{"formula": "CdHgSeTe", "sg": "P-6m2", "xc": "HISS", "calculated band-gap energy [eV]": 1.05}
{"formula": "MgNpS3", "sg": "P21/m", "xc": "HSE06", "calculated band-gap energy [eV]": 1.15}
{"formula": "half-Heusler LiCdP", "sg": "F-43m", "case": "at the r2SCAN geometry", "xc": "G0W0@HSE06", "calculated band-gap energy [eV]": 1.58, "expt.": "band gap = 1.3 eV (half-Heusler)"}
{"formula": "α-AgF2", "xc": "HSE06", "calculated band-gap energy [eV]": 2.58, "expt.": "band gap = 2.2 eV (alpha-AgF2, ceramic, spectroscopic ellipsometry)"}
{"formula": "RbLiMg5Zn2Te8", "sg": "Cm", "xc": "HSEsol", "calculated band-gap energy [eV]": 2.64}
{"formula": "SrAgO2", "sg": "P4/mmm", "case": "uniaxial strain ∥ [001]: +1.6%", "xc": "HSE06", "calculated band-gap energy [eV]": 0.00}
{"formula": "Mg5CdZn4Sn2", "sg": "I4/mmm", "case": "+1.6% (001) biaxial strain", "xc": "HSE06", "calculated band-gap energy [eV]": 0.00}
{"formula": "InGa2B2As5", "sg": "R3m", "xc": "optB86b-vdW", "calculated band-gap energy [eV]": 0.00}